First-principles data

At the an independent-particle absorption spectrum (r²SCAN+rVV10, shifted to HSE06's gap) level, KGa2I3Br4 in P1 (gap: HSE06, wavelength: 589, thickness: 500) shows a calculated height of the onset of absorption above the band gap of 0.11 eV, a refractive index at 589 nm of 1.98 and a birefringence at 589 nm of 0.078.
At the an independent-particle absorption spectrum (r²SCAN, shifted to HSE06's gap) level, NaMg4AlP4 in C2/m, monoclinic (gap: HSE06, wavelength: 589, thickness: 500) shows a calculated height of the onset of absorption above the band gap of 1.05 eV, a refractive index at 589 nm of 2.94 and a birefringence at 589 nm of 0.121.
At the an independent-particle absorption spectrum (r²SCAN, shifted to r²SCAN+rVV10's gap) level, Ba2Ca2P2O in I4/mmm, tetragonal shows a calculated height of the onset of absorption above the band gap of 0.04 eV.
According to an independent-particle absorption spectrum (r²SCAN, shifted to r²SCAN+rVV10's gap), NaLaSn2S4 in I-4m2 (gap: own, wavelength: 589, thickness: 500) has a calculated height of the onset of absorption above the band gap of 0.15 eV, a spread of the onset of absorption between polarisations of 1.05 eV, an absorption coefficient at 589 nm of 28.83 per μm, a limiting solar efficiency of a film 500 nm thick of 8.7 %, a refractive index at 589 nm of 3.73 and a birefringence at 589 nm of 0.396.
According to an independent-particle absorption spectrum (r²SCAN+rVV10, shifted to HSE06's gap), Au2IBr in Cmme (gap: HSE06, wavelength: 589, thickness: 500) has a calculated height of the onset of absorption above the band gap of 0.60 eV, a spread of the onset of absorption between polarisations of 0.35 eV, an absorption coefficient at 589 nm of 0.00 per μm, a limiting solar efficiency of a film 500 nm thick of 7.7 %, a refractive index at 589 nm of 2.73 and a birefringence at 589 nm of 0.066.
According to an independent-particle absorption spectrum (r²SCAN, shifted to HSE06's gap), RuOs3Si4 in R3 (gap: HSE06, wavelength: 589, thickness: 500) has a calculated height of the onset of absorption above the band gap of 0.08 eV, a spread of the onset of absorption between polarisations of 0.00 eV, an absorption coefficient at 589 nm of 20.91 per μm and a limiting solar efficiency of a film 500 nm thick of 29.0 %.
According to an independent-particle absorption spectrum (r²SCAN+rVV10, shifted to G0W0's gap), K3P in P6_3/mmc, hexagonal (gap: G0W0, wavelength: 589, thickness: 500) has a calculated height of the onset of absorption above the band gap of 0.11 eV, a refractive index at 589 nm of 2.72 and a birefringence at 589 nm of 0.111.
At the an independent-particle absorption spectrum (r²SCAN, shifted to HSE06's gap) level, SbPSe3 in P3 (gap: HSE06, wavelength: 589, thickness: 50) shows a calculated height of the onset of absorption above the band gap of 0.11 eV, a refractive index at 589 nm of 3.95 and a birefringence at 589 nm of 0.268.
According to an independent-particle absorption spectrum (r²SCAN+rVV10, shifted to HSE06's gap), Ba(N3)Cl in P2_1/m, monoclinic (gap: HSE06, wavelength: 589, thickness: 500) has a calculated height of the onset of absorption above the band gap of 0.20 eV, a spread of the onset of absorption between polarisations of 0.47 eV, an absorption coefficient at 589 nm of 0.00 per μm, a limiting solar efficiency of a film 500 nm thick of 0.0 %, a refractive index at 589 nm of 1.91 and a birefringence at 589 nm of 0.598.
At the an independent-particle absorption spectrum (r²SCAN, shifted to HSE06's gap) level, MgZnSi2P4 in Pc, monoclinic (gap: HSE06, wavelength: 589, thickness: 500) shows a calculated height of the onset of absorption above the band gap of 0.51 eV, a spread of the onset of absorption between polarisations of 0.12 eV, an absorption coefficient at 589 nm of 0.00 per μm, a limiting solar efficiency of a film 500 nm thick of 7.1 %, a refractive index at 589 nm of 3.14 and a birefringence at 589 nm of 0.053.
According to r²SCAN+rVV10, KTlTe3 in C2/c, monoclinic (gap: own, wavelength: 2000, thickness: 500) has a calculated height of the onset of absorption above the band gap of 0.28 eV, a calculated Kane energy of the transition across the least direct gap of 0.04 eV, a spread of the onset of absorption between polarisations of 0.08 eV, an absorption coefficient at 2000 nm of 0.00 per μm, a limiting solar efficiency of a film 500 nm thick of 23.7 % and a refractive index at 2000 nm of 4.20.
At the an independent-particle absorption spectrum (r²SCAN, shifted to HSE06's gap) level, Rb2Na2ZnP2 in R-3m (gap: HSE06, wavelength: 589, thickness: 500) shows a calculated height of the onset of absorption above the band gap of 0.73 eV, a spread of the onset of absorption between polarisations of 0.59 eV, an absorption coefficient at 589 nm of 0.74 per μm and a limiting solar efficiency of a film 500 nm thick of 14.8 %.
At the an independent-particle absorption spectrum (r²SCAN, shifted to HSE06's gap) level, KP4N7 in Pnma (gap: HSE06, wavelength: 589, thickness: 500) shows a calculated height of the onset of absorption above the band gap of 0.30 eV, a refractive index at 589 nm of 1.96 and a birefringence at 589 nm of 0.041.
At the an independent-particle absorption spectrum (r²SCAN+rVV10, shifted to HSE06's gap) level, GaTeCl in Pnnm, orthorhombic (gap: HSE06, wavelength: 589, thickness: 500) shows a calculated height of the onset of absorption above the band gap of 0.15 eV and a spread of the onset of absorption between polarisations of 0.21 eV.
According to an independent-particle absorption spectrum (r²SCAN, shifted to HSE06's gap), ilmenite NaSbO3 in R-3 (gap: HSE06, wavelength: 589, thickness: 500) has a calculated height of the onset of absorption above the band gap of 0.41 eV, a refractive index at 589 nm of 1.78 and a birefringence at 589 nm of 0.060. In the lab, it shows a refractive index of 1.75 (powder, commercial grade, about 95% pure) and a size of the birefringence of 0.21 (at 589 nm, optically negative, rotary compensator).
According to an independent-particle absorption spectrum (r²SCAN, shifted to HSE06's gap), K2Hg3Sn2F12 in C2/m, monoclinic (gap: HSE06, wavelength: 589, thickness: 500) has a calculated height of the onset of absorption above the band gap of 0.13 eV, a refractive index at 589 nm of 1.89 and a birefringence at 589 nm of 0.594.